First-principles data

crystal  symmetry  case  measured  functional  remark  result
HgSbI3  No. 148  -  -  r2SCAN+rVV10  -  EFG tensor eigenvalue Vzz for Sb 1.16 ×10²¹ V/m²; η of the EFG at Sb 0.00; absolute value of eQV_zz/h at the antimony nucleus 15.3 MHz; highest NQR transition frequency for Sb 4.58 MHz; EFG tensor eigenvalue Vzz for I -45.1 ×10²¹ V/m²; η of the EFG at I 0.31
Na4VSe4  No. 137  -  -  r2SCAN+rVV10  -  magnetization M 0.11 μ_B/atom
CaRhF6  No. 148  -  -  r2SCAN meta-GGA  -  lowest zone-centre optic mode frequency (negative when imaginary) 106.3 cm-1
Ag2As3  No. 12  n-type conduction  -  r2SCAN + spin-orbit coupling  The undoped crystal's own electrons and holes change the coefficient by 10 μV/K or more up to 10¹⁹ per cm³ at 600 K and up to 10¹⁹ at 900 K, and the second set's often at heavier doping and lower temperature too. Those values hang on the gap, and on giving electrons and holes the same relaxation time. r2SCAN usually makes a gap too narrow. HSE06 gives these bands a gap of 0.75 eV  maximum S²σ/τ at 300 K 9.8 ×10¹⁰ W/(m K² s); maximum S²σ/τ at 600 K 31 ×10¹⁰ W/(m K² s); maximum S²σ/τ at 900 K 52 ×10¹⁰ W/(m K² s)
LaNbO4  I41/a  O vacancy  -  DD-RSH-CAM  -  (2+/1+) charge transition level above the VBM 4.46 eV; (2+/1+) charge transition level below the CBM 2.59 eV; (1+/0) charge transition level above the VBM 4.78 eV; (1+/0) charge transition level below the CBM 2.27 eV; (0/1-) charge transition level above the VBM 5.89 eV; (0/1-) charge transition level below the CBM 1.16 eV
hexagonal FeInO3  -  -  volume = 11.67 Å³/atom (296 K, diffraction)  r2SCAN+U  -  cell volume per atom 11.8 Å^3/atom
Rh4SnSb  Cmcm  -  -  r2SCAN meta-GGA  -  Bader volume averaged over Rh sites 16.1 Å³; Bader volume averaged over Sn sites 14.7 Å³; Bader volume averaged over Sb sites 16.4 Å³
Mg2SiSe4  No. 164  -  -  MACE-MPA-0 (machine-learned potential)  -  lowest zone-centre optic mode frequency (negative when imaginary) 50.95 cm-1